At the PBEsol+DMFT level, Co₄Pd₅ in No. 139 shows a γ of 321.75 mJ/(mol K²).
According to PBEsol+DMFT, NiScY₂Zn₂ in No. 10 has a γ of 9.948 mJ/(mol K²).
According to PBEsol+DMFT, Hf₃MnRu₂ in No. 123 has a γ of 14.550 mJ/(mol K²).
At the PBEsol+DMFT level, Sc₅TiZn₆ in No. 71 (remark: doubtful: the result may owe much to the strain of another method's geometry) shows a γ of 46.10 mJ/(mol K²).
At the PBEsol+DMFT level, the (100) facet of Pd₄Sn in No. 43 (4.8 Å film) shows a γ of 7.145 mJ/(mol K²).
At the PBEsol+DMFT level, Mn₂PdV₃ in No. 123 shows a γ of 10.284 mJ/(mol K²).
According to PBEsol+DMFT, Al4Ni3Ag in P-4m2 has a γ of 9.256 mJ/(mol K²).
According to PBEsol+DMFT, HfMo₄Sc in No. 216 (at 10 GPa) has a γ of 11.244 mJ/(mol K²).
According to PBEsol+DMFT, La₂NiSe₄ in No. 69 has a γ of 19.110 mJ/(mol K²).
According to PBEsol+DMFT, Au₂CoSc₃ in No. 123 has a γ of 12.168 mJ/(mol K²).
At the PBEsol+DMFT level, Ir₂NbRu in No. 123 shows a γ of 7.100 mJ/(mol K²).
According to PBEsol+DMFT, FeB-type SiTi (+4.5% shear strain between [010] and [001]) has a γ of 1.344 mJ/(mol K²).
At the PBEsol+DMFT level, Co₄W in No. 87 shows a γ of 43.080 mJ/(mol K²).
At the PBEsol+DMFT level, V6SnGe in Pm-3 shows a γ of 48.992 mJ/(mol K²).
According to PBEsol+DMFT, HfV3C4 in Pm-3m has a γ of 11.640 mJ/(mol K²).
According to PBEsol+DMFT, FeIr₃ in No. 194 (on the lattice of MoIr3) has a γ of 32.196 mJ/(mol K²).
At the PBEsol+DMFT level, CuIrN₄ in No. 65 (remark: doubtful: the run may have ended in a false, metastable or unconverged electronic or spin state) shows a γ of 9.780 mJ/(mol K²).
According to PBEsol+DMFT, CoNi₂PtSi₂ in No. 99 has a γ of 12.474 mJ/(mol K²).
At the PBEsol+DMFT level, MoN₆W₅ in No. 187 shows a γ of 15.58 mJ/(mol K²).
According to PBEsol+DMFT, Nb2Fe3Co in P63/mmc (at 4 GPa) has a γ of 29.436 mJ/(mol K²).
Experiment gives Ni3In (P63/mmc) a Sommerfeld coefficient of 51.6 mJ/(mol K²) (with the phonons' share taken from Ni₃Sn, at a low temperature, from the heat capacity, on a sintered polycrystal). According to PBEsol+DMFT, Ni3In in P63/mmc (+1.5% biaxial strain in the (11-20) plane) has a γ of 25.332 mJ/(mol K²).
At the PBEsol+DMFT level, ZrPt2Ni in I4/mmm shows a γ of 6.096 mJ/(mol K²).
At the PBEsol+DMFT level, FeNi2Te4 in C2/m shows a γ of 19.936 mJ/(mol K²).
According to PBEsol+DMFT, Co6PdCu in Pmm2 has a γ of 123.76 mJ/(mol K²).
At the PBEsol+DMFT level, BaNiSn₃ in No. 107 shows a γ of 4.720 mJ/(mol K²).
According to PBEsol+DMFT, AuH₂Ti₂ in No. 139 has a γ of 15.045 mJ/(mol K²).
According to PBEsol+DMFT, BaSrNi2O6 in Fm-3m has a γ of 5.35 mJ/(mol K²).
According to PBEsol+DMFT, Ti2GeO in R3m has a γ of 9.548 mJ/(mol K²).
According to PBEsol+DMFT, CdNRhSr₂ in No. 123 (-2% uniaxial strain along [001]) has a γ of 4.460 mJ/(mol K²).
According to PBEsol+DMFT, a (001)-oriented film of Cu₃NiPt₂ (about 11 Å thick (on the ordered crystal's own axes)) has a γ of 21.708 mJ/(mol K²).
According to PBEsol+DMFT, B₂Mo₂Ta in No. 127 (+0.8% biaxial strain in the (001) plane) has a γ of 6.915 mJ/(mol K²).
According to PBEsol+DMFT, SiTi₃Zn₂Zr₃ in No. 189 has a γ of 37.683 mJ/(mol K²).